DFT results

crystal; symmetry; case; theory; cell volume per atom [A^3/atom]; measured
tetragonal RuNbN; P4/nmm, #129; -; PBE; 12.9; -
tetragonal NaPdCrF6; P4_2nm, #102; -; r²SCAN+U; 12.8; -
zincblende aluminum arsenide; F-43m, #216; -2% biaxial strain parallel to (111); MS2; 22.3; unstrained AlAs (F-43m): volume = 22.67 Å³/atom (diffraction)
tetragonal Li5MgSe; P4/mmm, #123; -; r2SCAN; 19.7; -
monoclinic PbC4O4 (lead squarate); C2/m, #12; -; r²SCAN+rVV10; 13.7; -
cubic KLiS; P2_13, #198; -; r2SCAN; 23.7; -
tetragonal HgF2 (mercuric fluoride); P4/mmm, #123; -; r2SCAN; 14.6; HgF2 (Fm-3m): volume = 14.17 Å³/atom (diffraction)
cubic TaW; Pm-3m, #221; -; LDA; 16.1; -
rhombohedral NaTaWB6; R-3m, #166; -; r2SCAN; 9.0; -
hexagonal CaReCN; P6_3mc, #186; -; PBE; 11.5; -
wurtzite AlN; P63mc; +1.2% biaxial strain in the (0001) plane; r²SCAN+D4; 10.5; unstrained AlN (P63mc): volume = 10.43 Å³/atom (diffraction)
orthorhombic XeCl2 (xenon dichloride); Ibam, #72; -; r2SCAN; 42.6; -